First-principles data

MACE-MPA-0 (machine-learned potential) run on Ag5In [P-62m, No. 189] finished: V/N = 18.7 A^3/atom
r2SCAN meta-GGA run on V2Rh [C2/m, No. 12] finished: V/N = 13.6 A^3/atom
r2SCAN meta-GGA run on Mg3IrAu2 [P4/mmm, No. 123] finished: V/N = 16.5 A^3/atom
r2SCAN+rVV10 run on Cs3YPu2Se6 [C2/m, No. 12] finished: V/N = 33.1 A^3/atom
r2SCAN+rVV10 run on Ca3SnTe4 [P4/mmm, No. 123] finished: V/N = 32.1 A^3/atom
r2SCAN meta-GGA run on SnSi2O6 [C2/c] finished: V/N = 12.1 A^3/atom
PET-MAD-S 1.6 (machine-learned potential) run on Ga4NPAs2 [P-42m, No. 111] finished: V/N = 18.8 A^3/atom
r2SCAN meta-GGA run on TaNb12Pd3 [Pmmm, No. 47] finished: V/N = 17.6 A^3/atom
r2SCAN+D3(BJ)-ATM run on CdY2ScN [P4/mmm, No. 123] finished: V/N = 20.7 A^3/atom
r2SCAN meta-GGA run on La2MnNi3Ge4 [P-4m2] finished: V/N = 17.7 A^3/atom
r2SCAN meta-GGA run on Sc5Si3 [I4/mcm, No. 140] finished: V/N = 19.6 A^3/atom
EAM (force field) run on Ti2WAl2 [C2/m, No. 12] (remark: doubtful: it relaxed to a cell whose proportions differ from the given one's by over 8%) finished: V/N = 17.7 A^3/atom
PET-MAD-S 1.6 (machine-learned potential) run on AuRhO2 [P63/mmc] finished: V/N = 12.7 A^3/atom
r2SCAN+rVV10 run on K3Nd2SmSe6 [C2/m] finished: V/N = 30.2 A^3/atom
r2SCAN+rVV10 run on Ba2SnBr [C2/m] finished: V/N = 39.5 A^3/atom
r2SCAN+D3(BJ) run on In2Ga2STe3 [P3m1, No. 156], -1.5% isotropic strain within the (0001) plane finished: V/N = 30.1 A^3/atom
DFT-LDA run on Bi3SbSeTe5 [R3m], at 2 GPa finished: V/N = 30.3 A^3/atom
r2SCAN+rVV10 run on Na2CeSnSe4 [P2/m, No. 10] finished: V/N = 26.1 A^3/atom
r2SCAN meta-GGA run on tin dioxide [Fd-3m, No. 227] finished: V/N = 14.9 A^3/atom; vs measured: SnO2 (P42/mnm): volume 11.92 Å³/atom (diffraction)
r2SCAN meta-GGA run on Ti2Pb2N [P-3m1, No. 164] finished: V/N = 19.6 A^3/atom
HSE06 hybrid DFT run on Fe3Al [Fm-3m], +3.6% biaxial strain in the (111) plane finished: V/N = 13.3 A^3/atom
r2SCAN+rVV10 run on Ba6N3H2I [P-3m1, No. 164] finished: V/N = 26.1 A^3/atom
GGA-PBEsol run on NbFe2Ni [P4/mmm, No. 123], 2.5 GPa finished: V/N = 11.9 A^3/atom
r2SCAN+rVV10 run on Ag8GeTe6 [Pmn21, No. 31] finished: V/N = 25.9 A^3/atom